DFT results

C9H5N (space group P-1)
functional: r2SCAN+D3(BJ)
cell volume per atom: 10.8 A^3/atom
experiment: volume 11.28 Å³/atom (120 K, diffraction)

CeNBr (space group P4/nmm)
functional: r2SCAN+rVV10
cell volume per atom: 20.6 A^3/atom

RhPd3As2 (space group Ibam)
functional: r2SCAN meta-GGA
cell volume per atom: 15.8 A^3/atom

Mg4Se3S (space group R3m)
functional: r2SCAN+rVV10
cell volume per atom: 25.1 A^3/atom

Na2CaNiF6 (space group P2_1/c)
functional: r2SCAN+U
cell volume per atom: 12.7 A^3/atom

LaMg14Al (space group Amm2)
functional: r2SCAN meta-GGA
cell volume per atom: 23.6 A^3/atom

La4Pt2Pd2As3P (space group C2)
functional: MACE-MPA-0 (machine-learned potential)
cell volume per atom: 22.5 A^3/atom

ZnGa2TeSe3 (space group P1)
functional: r2SCAN+rVV10
cell volume per atom: 25.3 A^3/atom

Ag2In2GeSe6 (space group Cc)
functional: r2SCAN+rVV10
cell volume per atom: 26.1 A^3/atom
experiment: volume 25.76 Å³/atom (diffraction)

Ca3MgZn3 (space group Imm2)
functional: DFT (PBEsol)
cell volume per atom: 25.1 A^3/atom

Cd2SnPbPAs3 (space group P1), +1% biaxial strain in the (001) plane
functional: PET-OMat-S (machine-learned potential)
cell volume per atom: 29.7 A^3/atom

C5H5NOS (space group Pna2_1)
functional: r2SCAN+rVV10
cell volume per atom: 10.2 A^3/atom
experiment: volume 11.30 Å³/atom (294 K, diffraction)

Ta3Pt2 (space group Fmmm)
functional: r2SCAN meta-GGA
cell volume per atom: 17.0 A^3/atom

ZnAl5 (space group P4/mmm)
functional: r2SCAN meta-GGA
cell volume per atom: 15.7 A^3/atom

ZnBr2 (space group I4_1/acd)
functional: PET-MAD (a learned potential that was trained on r2SCAN), at its own relaxed structure and not DFT's
cell volume per atom: 31.6 A^3/atom
experiment: volume 29.42 Å³/atom (diffraction)

MgCu3 (space group I4/mmm)
functional: DFT (PBEsol)
cell volume per atom: 12.8 A^3/atom

Sb(PO4)(OH) (space group P-1)
functional: r2SCAN meta-GGA
cell volume per atom: 12.4 A^3/atom

Ba2ZrSnO6 (space group Fm-3m), at 6 GPa
functional: PET-MAD-S 1.6+D3(BJ) (machine-learned potential)
cell volume per atom: 13.9 A^3/atom

AlTiN (space group R3m)
functional: r2SCAN meta-GGA
cell volume per atom: 12.5 A^3/atom

Na5GaGe2 (space group P2_1/m)
functional: r2SCAN meta-GGA
cell volume per atom: 26.1 A^3/atom

La12YMg3 (space group P4/mmm)
functional: r2SCAN meta-GGA
cell volume per atom: 35.0 A^3/atom

LaAl3Si (space group I4mm)
functional: r2SCAN meta-GGA
cell volume per atom: 20.2 A^3/atom

TiCrB2 (space group Amm2)
functional: r2SCAN meta-GGA
cell volume per atom: 9.2 A^3/atom

CaYPtAu (space group Amm2)
functional: r2SCAN meta-GGA
cell volume per atom: 23.3 A^3/atom

Tl3TeBr (space group C2/m), -3% biaxial strain in the (100) plane
functional: r2SCAN meta-GGA
cell volume per atom: 36.3 A^3/atom

MgIrAgIn (space group F-43m)
functional: DFT (PBEsol)
cell volume per atom: 16.8 A^3/atom

CsRb5H6 (space group C2/m)
functional: r2SCAN+rVV10
cell volume per atom: 27.1 A^3/atom

NdCrTeO6 (space group P-31c)
functional: r2SCAN+U
cell volume per atom: 13.1 A^3/atom

Sr2ZnIn8 (space group P4/mmm)
functional: r2SCAN meta-GGA
cell volume per atom: 26.9 A^3/atom

Sn4SSe6Te (space group P3m1)
functional: r2SCAN+D3(BJ)
cell volume per atom: 26.6 A^3/atom

Mn3WO6 (space group R3)
functional: r2SCAN+U
cell volume per atom: 11.5 A^3/atom
experiment: Mn3WO6 (R-3): volume 11.96 Å³/atom (diffraction)

IrGaSi6 (space group R-3m)
functional: r2SCAN meta-GGA
cell volume per atom: 18.6 A^3/atom